Calculated properties

Calculations on Al₃Fe₅ in Im3̄m (+1% biaxial strain parallel to (001)) with r²SCAN (remark: doubtful) yield an orbital moment of the most magnetic element of 0.051 μB, an energy relative to the unstrained cell of -4.022 meV/atom and a mean in-plane stress, positive in tension of -3.524 GPa.

Calculations on Zn₈Cu₅ in I4̄3m with r2SCAN+rVV10 yield a density of 8.49 g/cm³, an energy above competing phases of -13 meV/atom, a cohesive energy of 2.75 eV/atom and a states at Fermi level of 0.15 per eV per atom.

With the RPA on the volume (on r2SCAN's orbitals), we obtain for tetragonal MoSrO₄ a volume by the RPA of 14.55 Å³ per atom. In experiments on MoSrO4 (I41/a), the volume is 14.71 Å³/atom (diffraction).

With r²SCAN, we obtain for InI3 in C2/m a density of 4.88 g/cm³, an energy above competing phases of -104 meV/atom and a cohesive energy of 2.17 eV/atom. As measured, InI3 (P21/c) has a density of 4.72 g/cm³ and a cohesive energy of 2.06 eV per atom (heats of formation).

Calculations on AgLaCaF₆ in P3 with r²SCAN yield a hole mass (in the ab plane) of 22 m_e and a hole mass (along c) of 25 m_e.

With r2SCAN with spin–orbit coupling, we obtain for Ir₄CoCr₃ in I4/mmm a magnetic anisotropy constant of -15.3 MJ/m³.

Calculations on the (100) Pt₂CoCr surface in P4/mmm (CrPt termination above CoPt and, on the other side, CoPt termination above CrPt) with r²SCAN yield a mean surface energy of 2.23 J/m² and a mean tensile surface stress averaged over directions of 1.9 N/m.

With r2SCAN with HSE06 band edges, we obtain for a Nb_Si center in Zn₂Si₂As₃P in C2 (at the allowed chemical potentials that minimize its formation energy) a formation energy with Fermi level in mid gap of 2.21 eV.

With HSE06, we obtain for OsCsF₆ in R3̄ a lowest optical phonon at the zone centre (negative if imaginary) of 22.65 cm⁻¹.

Calculations on Sr3CdSn12O16 in P3 with HSE06 yield a computed band gap with spin-orbit coupling of 2.41 eV, a density of 5.65 g/cm³ and an energy above competing phases of 93 meV/atom.

With optB88-vdW, we obtain for a Mo_V center in Ru₂VSi in P4/mmm (site fraction 1/8) (remark: doubtful) a density of states within about 0.4 eV of the Fermi level of 1.040 states/eV per atom and a spin polarisation near the Fermi level of 36.94 %.

With r²SCAN, we obtain for Pt₂LaBa in P4/mmm a field gradient Vzz (Ba) of -4.83 ×10²¹ V/m², a field gradient's asymmetry (Ba) of 0.00, a quadrupole coupling size (Ba) of 27.6 MHz, a highest NQR line (Ba) of 13.8 MHz, a field gradient Vzz (La) of 6.14 ×10²¹ V/m² and a field gradient's asymmetry (La) of 0.00.

With r2SCAN+rVV10, we obtain for C₁₂H₁₄BrNO₂ in P2₁ an energy above hull of 269 meV/atom, a cohesive energy of 4.70 eV/atom and a density of 1.68 g/cm³.

Calculations on CuLi₂NaBr₄ in I4̄2m with r2SCAN+rVV10 yield an energy above hull of 66 meV/atom, a cohesive energy of 3.14 eV/atom and a density of 3.37 g/cm³.

Calculations on Sr₄N₂S in Cmcm with r²SCAN yield a mean Bader basin volume (Sr) of 20.1 Å³, a mean Bader basin volume (N) of 23.6 Å³ and a mean Bader basin volume (S) of 34.7 Å³.

Calculations on a KNbO₃/Sr₀.₅Pb₀.₅TiO₃ heterostructure, coherently strained to (001)-oriented KTaO₃ with a dielectric-dependent hybrid with spin–orbit coupling (remark: this method failed a lab check: barrier for electrons) yield an electron barrier from the first layer into the second of 0.585 eV.

Calculations on baddeleyite-type TiO₂ (+3% biaxial strain parallel to (001)) with B3PW91 yield a computed band gap of 4.09 eV. Measurements on unstrained TiO2 (phase not stated) find a band gap of 3.0 eV (298 K).

Calculations on Pa₆CoCl₁₅ in Im3̄m with r2SCAN+U+rVV10 yield a field gradient Vzz (Co) of -1.94 ×10²¹ V/m², a field gradient's asymmetry (Co) of 0.00, a quadrupole coupling size (Co) of 19.7 MHz and a highest NQR line (Co) of 4.21 MHz.

Calculations on NbBa₂O₄ in I4/mmm with r2SCAN+rVV10 yield a net moment of 0.00 μB/atom.

With r2SCAN+rVV10, we obtain for Y2FeS5 in I4/mmm a volume of 19.0 Å³/atom.

Calculations on GaIn₃P₄ in Amm2 with PET-OMat-S (machine-learned potential) yield a volume of 25.0 Å³/atom.

Calculations on an Y_Si center in amorphous silicon-oxygen (33.3 at.% Si and 66.7 at.% O) (avg. over sites) with HSE06 (remark: this method failed its lab check; a learned potential made the glass; HSE06 spreads holes too much in silica) yield a transition level above valence band (0/-1) of 2.47 eV and a transition level below conduction band (0/-1) of 5.02 eV.

With r²SCAN, we obtain for Sr2BeGe2O7 in P-421m a distance to the next valence band of 0.00 eV.

Calculations on Sn₅Ba₃ in Cmcm with r²SCAN yield a mean Bader basin volume (Ba) of 30.4 Å³ and a mean Bader basin volume (Sn) of 38.7 Å³.

With HSE06, we obtain for Cs3LiMg2Br8 in P-3m1 a computed band gap of 5.52 eV.

With r2SCAN+rVV10, we obtain for RhTl₂Cl₆ in R3̄ a magnetisation of 0.050 T and a spin polarisation at Fermi level of -55 %.

Calculations on Mg3Cd3Zn2S8 in R3m with r2SCAN+rVV10 yield a density of 3.66 g/cm³, an energy above competing phases of 37 meV/atom and a cohesive energy of 3.48 eV/atom.

With HSE06, we obtain for the (Ca_Ga–V_O) defect complex in monoclinic Ga₂O₃ a binding energy (positive if they attract) (Ca_Ga(+1) + v_O(+2) → Ca_Ga–v_O(+3)) of 0.47 eV, a binding energy (positive if they attract) (Ca_Ga(0) + v_O(+2) → Ca_Ga–v_O(+2)) of 0.63 eV, a binding energy (positive if they attract) (Ca_Ga(-1) + v_O(+2) → Ca_Ga–v_O(+1)) of 1.03 eV and a binding energy (positive if they attract) (Ca_Ga(-1) + v_O(0) → Ca_Ga–v_O(-1)) of 0.50 eV.

With r2SCAN+rVV10, we obtain for MgBa₂S₂Cl₂ in I4/mmm an electron mass (in the ab plane) of 0.63 m_e and an electron mass (along c) of 1.1 m_e.

Calculations on conduction electrons in BiSbTe in Pnma with r2SCAN with spin–orbit coupling (remark: The undoped crystal's own electrons and holes change the coefficient by 10 μV/K or more up to 10²⁰ per cm³ at 300 K, up to 10²⁰ at 600 K and up to 10²⁰ at 900 K, and the second set's often at heavier doping and lower temperature too. Those values hang on the overlap, and on giving electrons and holes the same relaxation time. r2SCAN can close a real gap. HSE06 gives these bands no gap) yield a Seebeck coefficient at 900 K (doping 1e+18 per cm³) of -41 μV/K, a Seebeck coefficient at 900 K (doping 1e+19 per cm³) of -43 μV/K, a Seebeck coefficient at 900 K (doping 1e+20 per cm³) of -65 μV/K and a Seebeck coefficient at 900 K (doping 1e+21 per cm³) of -92 μV/K.

With EAM (force field), we obtain for Pt₅Fe in C2/m a lowest optical phonon at the zone centre (negative if imaginary) of 73.63 cm⁻¹.

With PBEsol, we obtain for RuCoZr₂Si₂ in C2/m a bulk modulus of 193 GPa.